DFT results

1. Ge2Te3 in P-31m: Boltzmann equation in r2SCAN+rVV10 Wigner coherence term as a fraction of the total lattice thermal conductivity at 300 K (r2SCAN, Boltzmann transport) 6.20 %, mean fractional phonon linewidth ⟨Γ/ω⟩ at T = 300 K from vdW-corrected r²SCAN 2.7 %
2. Nb3 Ni2 Ta1 in Fmm2, No. 42: r²SCAN tantalum 5d occupation number per atom 4.0, normalized first moment of the occupied Ta 5d projected density of states about EF -2.16 eV, niobium 4d occupation number per atom 4.3, normalized first moment of the occupied Nb 4d projected density of states about EF -2.13 eV, nickel 3d occupation number per atom 8.7, normalized first moment of the occupied Ni 3d projected density of states about EF -2.77 eV
3. chalcopyrite MgSiAs2, Pt on the Si site, 1 out of 16: r²SCAN substitution energy E_sub 1.8 eV
4. Y3In3Si in Imm2: GGA-PBEsol mean atomic volume 25 Å^3/atom
5. C1 F2 La6 N3 in C2/m, No. 12: r²SCAN free-carrier plasma frequency 3.90 eV, rms Fermi velocity ⟨v_F²⟩^(1/2) 5.78 ×10⁵ m/s, λ × ρ0 19.3 ×10⁻¹⁶ Ω m², lowest plasma frequency ωp 3.70 eV, largest principal plasma frequency 4.08 eV, best-axis ρλ 18.5 ×10⁻¹⁶ Ω m²
6. Li1 Rh2 Si2 in P4/mbm, No. 127: r²SCAN ωp 4.3 eV, ⟨v_F²⟩^(1/2) 0.66 ×10⁶ m/s, N(EF) for both spins 0.22 per eV per atom, electron–phonon coupling constant λ 0.38, electron-phonon coupling parameter for transport 0.47, phonon energy at 50% of the integrated transport EPC strength λtr 12 meV
7. Ca1 O8 P2 Th1 in Pmmn, No. 59: r2SCAN+U, scaled to measurement r²SCAN+U emission energy Eem of Mn²⁺ 2.74 eV
8. C4 Mo1 Ta1 Zr2(11-20) in R3m, No. 160, 8.0 Å thick: r²SCAN average nearest-neighbour interatomic distance 2.113 Å, vertical distance between the film's topmost and bottommost nuclei 6.494 Å, minimum interatomic distance 1.860 Å
9. pyrite-type SiO2: HLE17 calculated energy gap 5.0 eV [measured: SiO2 (quartz, P3121): band gap = 9.0 eV (approximate)]
10. Ti4ZnGaC2 in P-6m2: r²SCAN electric field gradient Vzz at Zn -11.1 ×10²¹ V/m², ηQ(Zn) 0.00, magnitude of CQ(Zn) 32.8 MHz, maximum zinc nuclear quadrupole resonance (NQR) frequency 9.85 MHz, electric field gradient Vzz at Ga -15.6 ×10²¹ V/m², ηQ(Ga) 0.00
11. As4 Hf1 Pd4 Ti1 Zr1 in P1, No. 1, neutral Zr self-interstitial, 33-site supercell: WC calculated ε(lowest unoccupied) − ε(highest occupied) 0.000 eV
12. trigonal BaSi2 in P-3m1, No. 164, (0001) plane strained biaxially by +0.75%: HSE mean atomic volume 26 Å^3/atom [measured: unstrained BaSi2 (P-3m1): volume = 25.20 Å³/atom (diffraction)]
13. Br1 F1 Pb1 in P4/nmm, No. 129: GGA-PBEsol E_f -1.6 eV/atom
14. Ru2SnSi in P4/mmm: r²SCAN (remark: metallic, and in good metals electrons carry most of the heat) Pugh's ratio B/G 3.29, speed of sound (longitudinal) 5.57 km s⁻¹, S-wave velocity VS 2.59 km s⁻¹, Debye-averaged speed of sound 2.92 km s⁻¹, ΘD 356 K, κL,min 1.0 W/mK
15. GaRhS3 in Pnma, at 300 K: r²SCAN cubic anharmonic force as a percentage of the harmonic force at classical thermal displacements 15, four-phonon share of heat-carrying phonon scattering in per cent 5, off-diagonal contribution to lattice thermal conductivity in percent 0.00
16. I2 Si1 Tm2 in R-3m, No. 166: r2SCAN+rVV10 density of states effective mass for electrons 1.6 m_e, effective density of states in the conduction band at 300 K 5.2e+19 per cm³, energy separation to the next conduction band 2.61 eV, hole mass 0.81 m_e, density of states effective mass of holes 1.8 m_e, valence band effective density of states Nv at 300 K 6e+19 per cm³
17. F2 Fe2 O1 in C2/c, No. 15: r2SCAN+U calculated energy gap 2.1 eV
18. Na1 O12 P3 Sn2 in R-3c, No. 167, Sn on the Na site, at the chemical potential limit most favorable to the defect: r2SCAN with HSE06 band edges (remark: further charges may be stable) defect formation energy with EF halfway between the VBM and CBM 0.29 eV
19. Be2 S5 Zn3(221) in C2, No. 5: r²SCAN E_surf 0.6 J m⁻²
20. Se1 Si1 in Cmc21, No. 36: r2SCAN+rVV10 shifted to the HSE06 gap calculated onset energy in excess of the band gap Eg 0.14 eV, ideal solar cell efficiency for a 0.5 μm thick absorber with direct absorption only 27.9 %
21. LiSrBO3 in P21/c: GGA-PBEsol lattice parameter a 6.498 Å, cell parameter along the b axis 6.645 Å, cell length c 7.724 Å, angle β between lattice vectors a and c 123.30 ° [measured: a = 6.476, b = 6.684 Å (diffraction, on the paper's own axes)]
22. Al1 Bi1 S1 in C2/m, No. 12: r2SCAN+rVV10 Bi 6s projected DOS at the Fermi level (states/eV per Bi atom) 0.013, Bi 6p projected DOS at the Fermi level (states/eV per Bi atom) 0.18, Al 3p projected DOS at the Fermi level (states/eV per Al atom) 0.011, S 3p projected DOS at the Fermi level (states/eV per S atom) 0.009
23. Al1 In1 Sb2 in I-42d, No. 122: r2SCAN+rVV10 and r2SCAN maximum e33 over all directions 0.09 C/m², longitudinal d_max 1.3 pC/N, highest shear-mode piezoelectric charge coefficient 2.7 pC/N, magnitude of the hydrostatic piezoelectric coefficient dh 0.0 pC/N, piezoelectric voltage constant g33 maximized over crystal orientation 10.8 mV m/N, maximum k_t² 0.1 %
24. NaCa2C3H in P4/mbm, No. 127: HSE calculated Eg^dir 2.58 eV, calculated band gap with SOC 2.06 eV